DFT results

silver tetracyanoborate (AgBC4N4) (P-43m) | GW (G0W0 from r2SCAN) | calculated lowest direct bandgap: 7.54 eV | quasiparticle residue at the top of the valence band: 0.76 | calculated band gap with SOC: 7.32 eV | calculated minimum vertical band gap in the presence of SOC: 7.38 eV
Ti2TeS6 (C2/m) | r2SCAN+rVV10 | 46 component of the elastic stiffness tensor in Voigt notation: 25.2 GPa
Ba6Sb2N (Cmce) | r2SCAN+rVV10 | ΔH_f: -1.0 eV per atom
LiCa2LaSe4 (P2/m) | r2SCAN+rVV10 | effective mass of electrons in the [101] direction: 0.33 m0 | electron mass parallel to the b-axis: 0.34 m0 | effective mass of electrons in the [10−1] direction: 3.8 m0
CaLa2Cu (P4/mmm) | DFT (r2SCAN) | lanthanum 5d occupation number per atom: 2.5 | centroid of the occupied La 5d PDOS (E_F = 0): -1.43 eV | lanthanum 4f occupation number per atom: 0.1 | centroid of the occupied La 4f PDOS (E_F = 0): -1.26 eV | copper 3d occupation number per atom: 9.7 | centroid of the occupied Cu 3d PDOS (E_F = 0): -3.15 eV
CoN2Se2 (C2/m) | r2SCAN+rVV10 | average Co Bader charge: 0.55 e | average N Bader charge: -0.01 e | average Se Bader charge: -0.26 e
a-Si0.186C0.558N0.256:H (14 at.% H, 2.307 g/cc) | r2SCAN+rVV10 (remark: a learned potential made the glass; this method failed its lab check; its conductivities tend to be low) | Allen-Feldman thermal conductivity at 100 K: 0.404 W m-1 K-1 | Allen-Feldman thermal conductivity at 150 K: 0.647 W m-1 K-1 | Allen-Feldman thermal conductivity at 200 K: 0.851 W m-1 K-1 | Allen-Feldman thermal conductivity at 250 K: 1.02 W m-1 K-1 | Allen-Feldman thermal conductivity at 400 K: 1.34 W m-1 K-1 | Allen-Feldman thermal conductivity at 500 K: 1.46 W m-1 K-1
CsMgAgS2 (Cmme), neutral point defect Va(Mg), 30-atom cell, from the pure elements | MACE-MPA-0 (machine-learned potential) | formation energy: 3.2 eV
Na2Al(OH)4Cl (P4/nmm), holes | r2SCAN + spin-orbit coupling | 900 K Seebeck coefficient when doped to 1e+18 carriers per cubic centimeter: 793 uV/K | 900 K Seebeck coefficient when doped to 1e+19 carriers per cubic centimeter: 594 uV/K | 900 K Seebeck coefficient when doped to 1e+20 carriers per cubic centimeter: 396 uV/K | 900 K Seebeck coefficient when doped to 1e+21 carriers per cubic centimeter: 196 uV/K
Fe3Si (Pm-3n) | DFT (r2SCAN) | ΔH_f: -0.2 eV per atom; vs experimental value: Fe3Si (Fm-3m): formation enthalpy -0.21 eV/atom
CuGeON (Pmc21) | DFT (r2SCAN) | Pugh ratio (K/G): 1.65 | longitudinal acoustic velocity: 5.22 km/s | transverse wave speed c_T: 3.02 km/s | mean sound speed: 3.36 km/s | Debye temperature: 423 K | glass limit of κ_lat: 1.1 W m-1 K-1
Ca3Mn2Ge3O12 (I41/a) | r2SCAN+U | total magnetic moment per atom: 0.0 μ_B/atom